Calculated properties

compound; space group; case; functional; remark; result; measured
Zr2Se3; C2/m, No. 12; -; r²SCAN; -; "E_hull 12 meV atom⁻¹; cohesive energy 5.37 eV/atom; N(E_F) 0.50 per eV per atom; bare electronic specific heat coefficient γ 5.95 mJ/(mol K²); density 5.99 g/cm^3"; -
YCoAl5; P4/mmm; +1% uniaxial strain along [100]; PBEsol+DMFT; -; Sommerfeld parameter γ 4.718 mJ/(mol K²); -
Y2Ga3; Fdd2, No. 43; -; r²SCAN; -; "E_hull 66 meV atom⁻¹; cohesive energy 4.05 eV/atom; N(E_F) 0.62 per eV per atom; bare electronic specific heat coefficient γ 7.30 mJ/(mol K²); density 6.01 g/cm^3"; -
LaPt2Sb; Pnma, No. 62; -; r²SCAN; -; "E_hull 76 meV atom⁻¹; cohesive energy 5.49 eV/atom; N(E_F) 0.16 per eV per atom; bare electronic specific heat coefficient γ 1.48 mJ/(mol K²); density 12.07 g/cm^3; formation enthalpy with spin-orbit coupling -0.981 eV/atom"; -
TiV2WSi2; Pm, No. 6; -; PBEsol+DMFT; -; Sommerfeld parameter γ 12.564 mJ/(mol K²); -
Y2Co3Al; R-3m, No. 166; -; PBEsol+DMFT; -; Sommerfeld parameter γ 16.530 mJ/(mol K²); -
non-crystalline Si–Te (28 at.% Si and 72 at.% Te); -; -; r2SCAN+rVV10; a learned potential made the glass; "vibrational contribution to the entropy at room temperature 5.17 k_B per atom; zero-point vibrational energy 28.7 meV atom⁻¹"; -
PtSn4-type IrSn4; -; -; r²SCAN; -; "E_hull 31 meV atom⁻¹; cohesive energy 4.18 eV/atom; N(E_F) 0.33 per eV per atom; bare electronic specific heat coefficient γ 3.95 mJ/(mol K²); density 9.56 g/cm^3; formation enthalpy with spin-orbit coupling -0.137 eV/atom"; IrSn4 (I41/acd): Sommerfeld coefficient 5.5 mJ/(mol K²) (below 2.5 K, by specific heat, on a single crystal)
K3Y(BO3)2; Pnnm, No. 58; -; r²SCAN; -; "molar heat capacity at constant volume at 50 K 50 J/(mol K); molar heat capacity at constant volume at 100 K 119 J/(mol K); molar heat capacity at constant volume at 200 K 182 J/(mol K); molar heat capacity at constant volume at 298 K 216 J/(mol K); molar heat capacity at constant volume at 600 K 264 J/(mol K); molar heat capacity at constant volume at 1000 K 284 J/(mol K)"; -
FeIn2S4 (iron diindium tetrasulfide); I-42m, No. 121; -; r2SCAN+rVV10; -; "vibrational entropy S_vib at T = 50 K 31.5 J/(mol K); vibrational entropy S_vib at T = 100 K 79.8 J/(mol K); vibrational entropy S_vib at T = 200 K 163.1 J/(mol K); vibrational entropy S_vib at T = 298 K 223.3 J/(mol K); vibrational entropy S_vib at T = 600 K 338.8 J/(mol K); vibrational entropy S_vib at T = 1000 K 427.0 J/(mol K)"; -
VFeP; P21/m, No. 11; -; r²SCAN; -; "E_hull 22 meV atom⁻¹; cohesive energy 4.93 eV/atom; N(E_F) 0.31 per eV per atom; bare electronic specific heat coefficient γ 2.22 mJ/(mol K²); density 6.65 g/cm^3"; -
SrTiNiAs2; I-4m2, No. 119; -; PBEsol+DMFT; -; Sommerfeld parameter γ 1.210 mJ/(mol K²); -
Mg2V4CN; P-3m1, No. 164; -; PBEsol+DMFT; -; Sommerfeld parameter γ 13.312 mJ/(mol K²); -
NaLiSiF6; P312, No. 149; -; r²SCAN; -; "molar heat capacity at constant volume at 50 K 27.0 J/(mol K); molar heat capacity at constant volume at 100 K 69.3 J/(mol K); molar heat capacity at constant volume at 200 K 134.1 J/(mol K); molar heat capacity at constant volume at 298 K 170.1 J/(mol K); molar heat capacity at constant volume at 600 K 207.0 J/(mol K); molar heat capacity at constant volume at 1000 K 217.8 J/(mol K)"; -
Ta2MoSe4Te2; P3m1; +3% biaxial strain in the (0001) plane; PBEsol+DMFT; -; Sommerfeld parameter γ 16.155 mJ/(mol K²); -
Sr2PtGa; P21/m; -; r²SCAN; -; "E_hull 11 meV atom⁻¹; cohesive energy 3.76 eV/atom; N(E_F) 0.51 per eV per atom; bare electronic specific heat coefficient γ 4.80 mJ/(mol K²); density 6.30 g/cm^3; formation enthalpy with spin-orbit coupling -0.714 eV/atom"; -